Calculated properties

Ba2TiSnO6 in Fm-3m, Ba vacancy, in the growth that favours it most / r2SCAN with HSE06 band edges / E_form (E_F at midgap): 1.26 eV
Ti2Ir6B in P4/mmm, no. 123 / optB88-vdW / near-Fermi-level density of states (DOS, window half-width ≈ 0.4 eV): 0.391 states/eV per atom
BiInTe (10-13) surface in P-3m1, no. 164 / r²SCAN / E_surf: 0.4 J/m^2
Mg3AgAu4 in P4/mmm / r²SCAN / compression modulus: 100 GPa
Y2Sc3Rh2 in C2/m, no. 12 / r²SCAN / Y-site V_zz: 6.06 ×10²¹ V/m² / EFG asymmetry (Y): 0.22 / Rh-site V_zz: -7.51 ×10²¹ V/m² / EFG asymmetry (Rh): 0.62
omeiite (OsAs2), at 600 kelvin / r²SCAN / median mean free path of heat-carrying phonons: 29 nm / median heat-carrier speed: 2.8 km/s / median lifetime of heat-carrying phonons: 10 ps
Mo3Se4Te2 in P3m1, no. 156, external pressure of 3 GPa / r2SCAN+D3(BJ) / volume per atom: 21 Å³/atom
Li7O2Cl3 in I4/mmm, no. 139 / HSE06 / computed direct band gap: 6.86 eV / computed E_gap with SO coupling: 6.57 eV
corundum-type In2O3 in R-3c, no. 167, O-site C / r2SCAN with HSE06 band edges (remark: further charges may be stable) / (3+/4+) transition level above the valence band: 1.96 eV / (2+/3+) triple donor level above the valence band: 2.51 eV
C6H6AgClN4O4 in P-1 / r2SCAN+rVV10 / hole effective mass m_h* at 16° from [001]: 2.1 mₑ / m_h* (18° from a*): 3.0 mₑ / hole effective mass perpendicular to the ac plane: 35 mₑ
LaVO4 in I4_1/a, no. 88, constrained to the LaTaO4 lattice / HSE06 / computed energy band gap: 4.6 eV; vs experimental value: unstrained LaVO4 (monoclinic monazite, P21/c): band gap = 3.4 eV (powder, 300 K, diffuse reflectance)
Y2Bi2O7 in P2_1, no. 4 / r²SCAN / elastic shear modulus: 50.7 GPa / Young's modulus E: 132 GPa / Poisson's ratio (μ): 0.30 / volumetric mass density: 7.34 g/cm3 / hydrostatic bulk modulus: 108 GPa / A_U: 0.10
GaRuO4 in P2_1/c, no. 14 / r²SCAN / m_e*: 2.50 mₑ
La3Ru2Ge3 in C2/m / PBEsol / near-Fermi-level density of states (DOS, window half-width ≈ 0.2 eV): 0.552 states/eV per atom
Sr3Al2Si2 in Immm, no. 71, negative charge carriers (e⁻) / HSE06 with spin–orbit coupling / maximum power factor per unit relaxation time (PF/τ) at 300 K: 0.030 ×10¹⁰ W/(m K² s) / maximum power factor per unit relaxation time (PF/τ) at 600 K: 0.22 ×10¹⁰ W/(m K² s) / maximum power factor per unit relaxation time (PF/τ) at 900 K: 0.56 ×10¹⁰ W/(m K² s)
Ba6Au2P in Pnnm, no. 58 / r²SCAN / Ba 5p orbital occupancy per atom: 6.0 / mean energy of the filled barium 5p states measured from the Fermi level: -14.50 eV / Au 5d orbital occupancy per atom: 9.9 / mean energy of the filled gold 5d states measured from the Fermi level: -4.75 eV / P 3p orbital occupancy per atom: 5.1 / mean energy of the filled phosphorus 3p states measured from the Fermi level: -2.03 eV
Lu2Ni3Si5 in Ibam / r²SCAN (remark: metallic, and in good metals electrons carry most of the heat) / bulk-to-shear modulus ratio: 1.92 / compressional wave velocity: 5.73 km/s / transverse acoustic velocity: 3.18 km/s / Debye-averaged speed of sound: 3.54 km/s / Debye temperature T_D: 434 K / glass limit of κ_lat: 1.1 W/(m K)
InSiTe in R-3m, no. 166, Te-site I / HSE06 / (0/+) donor level above the valence band: 0.88 eV / (0/+) donor level below the conduction band: 0.02 eV
CdZn5SSe5 in Cm, no. 8 / PBEsol / m_e*: 0.10 mₑ
Ti2CN in R-3m / r²SCAN / mean vibrational wavenumber of the Ti sublattice: 280 cm^-1 / mean vibrational wavenumber of the C sublattice: 616 cm^-1 / mean vibrational wavenumber of the N sublattice: 515 cm^-1
SnSeTe in I2_12_12_1, no. 24, constrained to the GeSeTe lattice / PBEsol (remark: doubtful: it relaxed to a cell whose proportions differ from the given one's by over 8%) / near-Fermi-level density of states (DOS, window half-width ≈ 0.2 eV): 0.127 states/eV per atom
Pd6PtIn2 in Fmmm, no. 69 / r²SCAN / interband imaginary permittivity ε″ at 0.5 eV: 51 / interband imaginary permittivity ε″ at 0.75 eV: 38 / interband imaginary permittivity ε″ at 1 eV: 34 / interband imaginary permittivity ε″ at 1.25 eV: 27 / interband imaginary permittivity ε″ at 1.5 eV: 23 / interband imaginary permittivity ε″ at 2 eV: 15
Cs5Au2OI in Immm / r2SCAN+rVV10 / modulus of the iodine nuclear quadrupole coupling e²Qq/h: 60.8 MHz / maximum iodine nuclear quadrupole resonance (NQR) frequency: 18.2 MHz
La6RhPt2 in P2_1/c, no. 14 / r²SCAN / energy above the convex hull: 29 meV atom⁻¹ / energy of cohesion: 5.27 eV/atom / volumetric mass density: 7.82 g/cm3 / formation energy per atom including spin-orbit coupling: -0.774 eV/atom